formula  space group  system  measured  method  remark  result
CsO(011) (Immm)/InSe(0001) (R3m)  -  -  -  r2SCAN+rVV10  -  work of separation 0.28 J/m²; shortest distance across 3.59 Å; interface dipole -2.42 eV
Hf6RhSe2  P-62m, no. 189  -  -  r2SCAN  -  bulk modulus 140 GPa
pyrochlore Er2Mn2O7  -  -  -  r2SCAN+U  -  mean phonon frequency (Er) 128 cm-1; mean phonon frequency (Mn) 336 cm-1; mean phonon frequency (O) 464 cm-1
RbNaS  P4/nmm  -  volume = 27.78 Å³/atom (diffraction)  vdW-DF  -  volume 29.7 Å³ per atom
Al2Ba2CaGe2  Immm, no. 71  -  -  r2SCAN  -  field gradient Vzz (Ge) 1.43 ×10²¹ V/m²; field gradient's asymmetry (Ge) 0.92; quadrupole coupling size (Ge) 6.76 MHz; highest NQR line (Ge) 1.05 MHz
GaHfMn  P6_3/mmc, no. 194  -  -  r2SCAN  -  mean Bader charge (Hf) 1.18 e; mean Bader charge (Mn) -0.15 e; mean Bader charge (Ga) -1.02 e
AgF5Zn2  Cmcm, no. 63  conduction electrons  -  HSE06 + spin-orbit coupling  -  Seebeck coefficient at 300 K (doping 1e+18 per cm³) -398 μV/K; Seebeck coefficient at 300 K (doping 1e+19 per cm³) -208 μV/K; Seebeck coefficient at 300 K (doping 1e+20 per cm³) -65 μV/K
Mn2Rh3Si  Cmmm, no. 65  -  -  r2SCAN  -  nearest neighbours (Rh–Si) 2.50 Å; nearest neighbours (Mn–Rh) 2.56 Å
Ba2SrTeO6  R-3  -  -  HSE06  -  computed band gap 5.28 eV
Zr4RhPd3  Pm  -  -  r2SCAN  -  elastic constant (C44) 57.5 GPa; elastic constant (C55) 25.5 GPa; elastic constant (C66) 57.4 GPa; elastic constant (C15) 0.2 GPa; elastic constant (C25) 2.0 GPa; elastic constant (C35) 1.1 GPa
HfSZr  P3m1, no. 156  -  -  r2SCAN  -  states at Fermi level with spin-orbit coupling 0.28 per eV per atom; cohesive energy with spin-orbit coupling 6.04 eV/atom
rutile MoO2  -  -  -  r2SCAN+U  -  states at the Fermi level 0.098 per eV per atom
Ag3Na3Sb2  R-3m, no. 166  -1% uniaxial strain along [0001]  -  MACE-MPA-0 (machine-learned potential)  -  lowest optical phonon at the zone centre (negative if imaginary) 43.39 cm⁻¹
HfNb4Ta3  Cmmm, no. 65  -  -  LDA  -  computed band gap 0.00 eV
Ag5Cu  Cm, no. 8  -  -  r2SCAN  -  states at the Fermi level 0.26 per eV per atom
Zr0.61Nb0.39O2.2 glass  -  -  -  r2SCAN+rVV10  a learned potential made the glass; this method failed its lab check; its conductivities tend to be low  Allen-Feldman thermal conductivity at 300 K 0.965 W/(m K); thermal diffusivity at 300 K 0.395 mm²/s
CoF6Ir  R-3, no. 148  -  -  r2SCAN+U  -  net moment 0.00 μB per atom
Al3CoSc3Sn2  P-62m, no. 189  -  -  r2SCAN  -  permittivity at 633 nm (ε1) 11; permittivity at 633 nm (ε2) 20
Mn2MoP12  C2/c, no. 15  at 300 K  -  r2SCAN  -  lattice thermal conductivity (a) 30 W/(m K); lattice thermal conductivity (b) 31 W/(m K); lattice thermal conductivity (c) 26 W/(m K)
Cs2O4W  Pnma, no. 62  -  -  HSE06  -  computed band gap 6.56 eV
Ge2P2S6  Pc, no. 7  -  -  r2SCAN and r2SCAN+rVV10  -  electronic permittivity 6.33; ionic permittivity 7.04; refractive index 2.52; birefringence 0.276; reflectance below the gap 0.186; electronic polarisability 34.8 Å³ per formula unit
La5O12Ta2  C2/m, no. 12  -  -  r2SCAN  -  elastic constant (C46) 6.2 GPa
N2SeZr2  P6_3/mmc, no. 194  -  -  GW (G0W0@r2SCAN)  -  computed least direct gap 2.40 eV; quasiparticle weight at valence top 0.77; quasiparticle weight at conduction bottom 0.80; computed band gap with spin-orbit coupling 1.17 eV; computed least direct gap with spin-orbit coupling 2.39 eV
LaRh4Sn6  I-42m, no. 121  -  -  r2SCAN  -  interband ε2 (0.5 eV) 31; interband ε2 (0.75 eV) 18; interband ε2 (1 eV) 14; interband ε2 (1.25 eV) 11; interband ε2 (1.5 eV) 15; interband ε2 (2 eV) 22